Simulation summary

formula; symmetry; case; functional; remark; result; measured
CsH₃Se₂O₈; P2₁/c; -; r2SCAN meta-GGA; -; "energy above hull 0.0 meV/atom; cohesive energy 3.52 eV/atom; density 3.28 g/cm³"; -
SrZrAs₂O₈; C2/m; electron transport; HSE06 + SOC; -; "highest power factor over relaxation time (300 K) 7.3 ×10¹⁰ W/(m K² s); highest power factor over relaxation time (600 K) 15 ×10¹⁰ W/(m K² s); highest power factor over relaxation time (900 K) 21 ×10¹⁰ W/(m K² s)"; -
AlGaNi₄Zr₂; P3̄m1; -; r2SCAN meta-GGA; -; "reflectance (450 nm) 50 %; reflectance (550 nm) 45 %; reflectance (633 nm) 42 %; reflectance (650 nm) 41 %"; -
monoclinic wolframite NbScO₄; -; temperature: 300; HSE06 hybrid DFT; -; lattice thermal conductivity along c at 300 K by the Boltzmann equation in HSE06 10.81 W/(m K); -
Ruddlesden-Popper Zr₂Ba₃S₇; I4/mmm; -; r2SCAN+rVV10; -; volume 26.6 Å³ per atom; volume = 26.55 Å³/atom (295 K, diffraction)
Hg₂SiSe₄; I4̄2m; -; HSE06 hybrid DFT; -; net moment 0.00 μB per atom; -
CoFe₄; C2/m; -; r2SCAN meta-GGA; -; "mean Bader charge (Fe) 0.05 e; mean Bader charge (Co) -0.20 e"; -
Ga₆AgPd₂; C2/m; -; r2SCAN meta-GGA; -; "field gradient Vzz (Pd) 1.86 ×10²¹ V/m²; field gradient's asymmetry (Pd) 0.97; quadrupole coupling size (Pd) 29.7 MHz; highest NQR line (Pd) 7.89 MHz; field gradient Vzz (Ag) -3.79 ×10²¹ V/m²; field gradient's asymmetry (Ag) 0.98"; -
Sn₂MgSr; Pnma; -; r2SCAN meta-GGA; -; "colour CIELAB (L*) 78; colour CIELAB (a*) -1; colour CIELAB (b*) -4; colour CIELAB (C*) 4"; -
Hf5Mn4Cu; P4/mmm; -; HSE06 hybrid DFT; -; net moment 0.48 μB per atom; -
Au₃Ca₅ (101) surface; I4/mcm; terminated by half a plane of Ca over Ca and Au; r2SCAN meta-GGA; -; tensile surface stress averaged over directions 0.7 N/m; -
K2TlGaO4; I-4; -; r2SCAN shifted to the HSE06 gap; -; "refractive index at long wavelengths 1.88; electronic permittivity 3.53; refractive index at 589 nm 1.97; birefringence at long wavelengths 0.072; birefringence at 589 nm 0.054; Abbe number 10"; -
GaCuCa₂; Fm3̄m; -; PBEsol+D3; -; lowest optical phonon at the zone centre (negative if imaginary) 80.71 cm⁻¹; -
Mg2CuSi; Amm2; -; r2SCAN meta-GGA; -; "field gradient Vzz (Cu) 3.98 ×10²¹ V/m²; field gradient's asymmetry (Cu) 0.43; quadrupole coupling size (Cu) 21.2 MHz; highest NQR line (Cu) 10.9 MHz; field gradient Vzz (Si) 4.94 ×10²¹ V/m²; field gradient's asymmetry (Si) 0.61"; -
AlRuZr; Cmcm; -; r2SCAN+D3(BJ)-ATM; -; density of states within about 0.4 eV of the Fermi level 0.534 states/eV per atom; -
B2 FeCo; Pm3̄m; [001] axis strained uniaxially by +0.8%; DFT (PBEsol); -; "density 8.674 g/cm³; mean distance to the nearest neighbour 2.426 Å; shortest distance from Co to its first shell of neighbours 2.426 Å; longest distance from Co to its first shell of neighbours 2.426 Å; mean transverse strain -0.320 %"; unstrained FeCo (wairauite, Pm-3m): density = 8.23 g/cm³ (calculated from X-ray cell)
PdTa; P4/nmm; -; r2SCAN meta-GGA; -; states at Fermi level with spin-orbit coupling 0.51 per eV per atom; -
Ga₆InMg₂; Immm; -; r2SCAN meta-GGA; -; "interband ε2 (3 eV) 17; interband ε2 (5 eV) 3.4"; -
ZrSiS; P4/nmm; -; DFT (PBE); -; "lattice constant a 3.551 Å; lattice constant c 8.153 Å"; a = 3.546, c = 8.055 Å (tetragonal layered)
Pd₂Ni₃Co; P2/m; -; HSE06 hybrid DFT; "doubtful; without LO-TO splitting"; top optical phonon 262 cm⁻¹; -
AlCuPd₃; Cmcm; -; r2SCAN meta-GGA; -; calculated band gap 0.00 eV; -
ScMgS₂ (112̄0) surface; R3̄m; 7.2 Å slab; r2SCAN+rVV10; -; work function 3.01 eV; -
FeVTa₂; P4/mmm; -; r2SCAN meta-GGA; -; net moment 0.01 μB per atom; -
Th3P4-type La₃S₄; -; -; vdW-DF-cx; -; net moment 0.00 μB per atom; -